Computed values

When electron transport in monoclinic V2O5 [P2_1/c, no. 14] is calculated with HSE06 with spin–orbit coupling, the (PF/τ)_max (300 K) is 12 ×10¹⁰ W/(m K² s), the (PF/τ)_max (600 K) is 37 ×10¹⁰ W/(m K² s) and the (PF/τ)_max (900 K) is 57 ×10¹⁰ W/(m K² s).

We ran DFT-r2SCAN on tetragonal Fe4CoAl5 [P4/mmm, no. 123] (NSP calculation) and found that its mean atomic volume is 11.4 Å³/atom.

Experimentally, Cu2SnS3 (Cc) has a = 6.66, b = 11.54, c = 6.66 Å (powder, XRD, on the paper's own axes). We ran DFT-PBE on monoclinic Cu2SnS3 [Cc, no. 9] and found that its lattice parameter along the a axis is 6.711 angstrom, its cell parameter along the b axis is 11.621 angstrom, its lattice constant c is 6.739 angstrom and its angle between the a and c axes is 109.68 deg.

When bromine incorporated on the chlorine sublattice (Br_Cl) (5-fold site) in monoclinic FrCuCl3 [C2/c, no. 15] (1 in every 18 substituted) is calculated with DFT-HSE06 (remark: doubtful), the calculated widest DOS gap near the Fermi level EF is 2.707 eV.

We ran r2SCAN+rVV10 on monoclinic C6H6ClN3O2 [Pc, no. 7] and found that its avg. Bader charge (C) is 0.86 e, its avg. Bader charge (H) is 0.22 e, its avg. Bader charge (O) is -1.19 e, its avg. Bader charge (N) is -1.30 e and its avg. Bader charge (Cl) is -0.20 e.

We ran DFT-PBEsol on rhombohedral Al2AsBi [R3m, no. 160] and found that its softest optical mode frequency at q = 0 (negative if unstable) is 28.05 cm^-1, its direction-averaged lattice contribution to the thermal conductivity at 300 K is 9.594 W m-1 K-1, its κph(300 K) perpendicular to the c axis is 11.88 W m-1 K-1 and its Tr(κL)/3 at 300 K with zero isotopic mass variance is 9.594 W m-1 K-1.

When Co2NiPtN [P4/mmm] is calculated with r2SCAN with spin–orbit coupling, the MAE density is -1.17 MJ/m³, the MAE is -0.13 meV per magnetic atom and the spin magnetisation is 0.97 T.

We ran DFT-r2SCAN on monoclinic Li2Hg(HF2)F4 [C2/m, no. 12] and found that its absolute value of the spin moment μS at the Hg site (SOC included) is 0.32 μ_B.

We ran DFT-r2SCAN on orthorhombic Ta3GaSi [Cmmm, no. 65] and found that its bulk modulus B0 is 212 GPa.

When orthorhombic SrAuAl4 [Cmcm, no. 63] is calculated with DFT-r2SCAN, the nearest-neighbour Au–Al distance is 2.51 angstrom, the first-neighbor distance r(Al–Al) is 2.71 angstrom and the nearest-neighbour Sr–Al distance is 3.04 angstrom.

We ran r2SCAN+rVV10 on the tetragonal Ce5Sn3 (301) surface [I4/mcm, no. 140] and found that its surface energy per unit area is 1.07 J m⁻².

We ran r2SCAN with HSE06 band edges on lanthanum incorporated on the barium sublattice (La_Ba) in rhombohedral Ba3Sc4O9 [R-3m, no. 166] (Wyckoff 6c, x = 0, y = 0, z = 0.42) and found that its ZPL (h⁺ capture at q = 0) is 4.02 eV, its lattice relaxation energy for hole capture by the 0 charge state is 0.63 eV, its mean phonon energy of the q → q + 1 hole-capture transition with q = 0 is 59 meV, its lower-bound estimate of the Huang–Rhys parameter S for hole trapping in charge state 0 is 10.6, its classical activation energy for non-radiative capture of a hole by the defect with charge 0 is 4.61 eV and its peak photon energy emitted if hole capture by the 0 charge state is radiative is 3.40 eV.

We ran DFT-r2SCAN on tetragonal La6Rh4Pd [I-42m, no. 121] and found that its avg. Bader charge (La) is 1.21 e, its avg. Bader charge (Rh) is -1.55 e and its avg. Bader charge (Pd) is -1.04 e.

When monoclinic LiPbNpO5 [C2/c, no. 15] is calculated with r2SCAN with spin–orbit coupling, the VB spin splitting is 0.00 meV, the spin-splitting parameter α of the valence band is 0.00 eV Å, the spin-splitting energy ΔE (CB) is 0.00 meV and the spin-splitting coefficient αCB is 0.00 eV Å.

We ran DFT-r2SCAN on amorphous Ni56Ir28P16 (remark: a learned potential made the glass; not converged) and found that its thermopower at 300 K is 2.3 uV/K.

When tetragonal V5B2P [I4/mcm, no. 140] is calculated with DFT-r2SCAN, the enthalpy of formation is -0.93 eV/atom.